First-principles data

With r2SCAN meta-GGA, we obtain for ordered Cd$_{0.25}$Zn$_{0.75}$Se (I$\bar{4}$2m) an elastic constant C$_{33}$ of 82.07 GPa, an elastic constant C$_{44}$ of 35.58 GPa, a Poisson's ratio ν$_{H}$ in the Hill approximation of 0.318, a polycrystalline P-wave velocity of 4.220 km/s, a transverse elastic wave velocity in the polycrystal of 2.180 km/s and a Debye temperature from elastic wave velocities of 251.9 K.
With r2SCAN meta-GGA, we obtain for phenacite (Be$_{2}$SiO$_{4}$) an elastic constant C$_{33}$ of 403 GPa, an elastic constant C$_{44}$ of 91.6 GPa and an elastic constant C$_{66}$ of 96.8 GPa. Experiment gives it a C33 of 391 GPa and a C44 of 91.4 GPa (phenacite, single crystal, 298 K).
With GGA-PBEsol, we obtain for SnCo$_{2}$Ge$_{2}$ (P$\bar{3}$m1) an elastic constant C$_{33}$ of 325.1 GPa, an elastic constant C$_{44}$ of 51.39 GPa, a directionally averaged bare plasma frequency of 2.860 eV, an ab-plane unscreened plasma frequency of 2.820 eV, a ħω_p,c of 2.936 eV and a ρ × λ (directional average) of 18.92 10⁻¹⁶ Ω m².
Calculations on B2 MgY with SCAN yield an elastic constant C$_{33}$ of 59.8 GPa, an elastic constant C$_{44}$ of 44.2 GPa and an elastic constant C$_{66}$ of 44.2 GPa. Experimentally, it has a C44 of 39 GPa.
With vdW-DF-cx, we obtain for B2 NiTi (Pm$\bar{3}$m) an elastic constant C$_{33}$ of 190 GPa, an elastic constant C$_{44}$ of 50.1 GPa and an elastic constant C$_{66}$ of 50.1 GPa. Measurements on it find a C44 of 40 GPa (B2).
Calculations on LaNiO2 (P4/mmm) with PBE+D3 yield an elastic constant C$_{33}$ of 247 GPa, an elastic constant C$_{44}$ of 45.4 GPa and an elastic constant C$_{66}$ of 79.0 GPa.
With vdW-DF2, we obtain for tetragonal CeCoIn5 (P4/mmm) an elastic constant C$_{33}$ of 81.6 GPa, an elastic constant C$_{44}$ of 21.5 GPa and an elastic constant C$_{66}$ of 32.1 GPa.
With B3LYP, we obtain for bcc Ba an elastic constant C$_{33}$ of 11.0 GPa, an elastic constant C$_{44}$ of 9.8 GPa and an elastic constant C$_{66}$ of 9.8 GPa. Experiment gives Ba (Im-3m) a C44 of 10 GPa (bcc).
With vdW-DF-cx, we obtain for monazite LaPO$_{4}$ an elastic constant C$_{33}$ of 187 GPa, an elastic constant C$_{44}$ of 46.8 GPa and an elastic constant C$_{66}$ of 46.1 GPa.
With GGA-PBEsol, we obtain for ZrGeO4 (I-4m2) an elastic constant C$_{33}$ of 257.9 GPa, an elastic constant C$_{44}$ of 39.73 GPa, a Poisson's ratio ν$_{H}$ in the Hill approximation of 0.361, a polycrystalline P-wave velocity of 7.069 km/s, a transverse elastic wave velocity in the polycrystal of 3.296 km/s and a Debye temperature from elastic wave velocities of 477.0 K.
Calculations on Pb (Fm$\bar{3}$m) with revPBE+D3 yield an elastic constant C$_{33}$ of 55.3 GPa, an elastic constant C$_{44}$ of 21.9 GPa and an elastic constant C$_{66}$ of 21.9 GPa. As measured, it has a C44 of 14.8 GPa (single crystal, 298 K).
With rev-vdW-DF2, we obtain for ε-FeSi an elastic constant C$_{33}$ of 386 GPa, an elastic constant C$_{44}$ of 157 GPa and an elastic constant C$_{66}$ of 157 GPa. As measured, FeSi (P213) has a C44 of 125.2 GPa (single crystal, 300 K).